| Element | Atomic electron affinity (eV) |
|---|---|
| Y | 0.31 |
| Zr | 0.43 |
| Nb | 0.92 |
| Mo | 0.75 |
| Ru | 1.05 |
| Rh | 1.14 |